First-principles data

According to r2SCAN+rVV10, a cubic GaN(110)/BaO<sub>2</sub>(001) stack, fit 2 has a work of interfacial separation of 0.564 J/m^2, a minimum distance across the interface d<sub>min</sub> of 1.95 Å and an interface dipole Δ of 1.09 eV.
According to PBEsol, orthorhombic Ru-Ni-Cu-Al compound RuNiCu<sub>2</sub>Al<sub>4</sub> in Pmmm has a mean atomic volume of 12.7 A^3/atom.
At the PBEsol on HSE06 bands level, electrons in the conduction band of orthorhombic Zn<sub>2</sub>PN<sub>3</sub> in Cmc2<sub>1</sub> (remark: Along at least one direction, the mobility isn't converged) shows a drift mobility μ<sub>d</sub> at T = 300 K of 330 cm² V⁻¹ s⁻¹, a μ<sub>w</sub> (300 K) of 65 cm² V⁻¹ s⁻¹, a carrier diffusion coefficient at 300 K of 8.5 cm²/s, a carrier momentum relaxation time τ<sub>m</sub> at T = 300 K of 65 fs, a 300 K effective mass for conductivity calculations of 0.35 m₀ and a DOS effective mass including valley degeneracy at 300 K of 0.34 m₀.
At the r2SCAN+rVV10 level, MgBe4Te4S in P3m1 shows a compression modulus of 60 GPa.
According to HSE06 + SOC, holes in Ag2HgSnSeS3 in Cm, No. 8 has a maximum power factor divided by relaxation time at 300 K of 15 ×10¹⁰ W/(m K² s), a maximum power factor divided by relaxation time at 600 K of 42 ×10¹⁰ W/(m K² s) and a maximum power factor divided by relaxation time at 900 K of 65 ×10¹⁰ W/(m K² s).
According to HISS, rhombohedral magnesium mercury zinc selenide MgHg<sub>2</sub>ZnSe<sub>4</sub> in R3m has a calculated E<sub>g</sub>^dir of 1.310 eV, a harmonic average of the effective mass of holes over crystal directions of 0.243 m₀, a Voigt–Reuss–Hill shear modulus of 19.65 GPa, a Young's modulus (Voigt–Reuss–Hill average) of 52.82 GPa, a C<sub>11</sub> of 87.35 GPa and a C<sub>12</sub> of 42.74 GPa.
At the vdW-DF2 level, trigonal calcium zinc phosphide CaZn<sub>2</sub>P<sub>2</sub> in P-3m1 shows a mean atomic volume of 20.9 A^3/atom. Measurements on it find a volume of 19.31 Å³/atom (diffraction).
According to r²SCAN, ZrTi2Ge in Cmcm has a heat of formation of -0.62 eV atom⁻¹.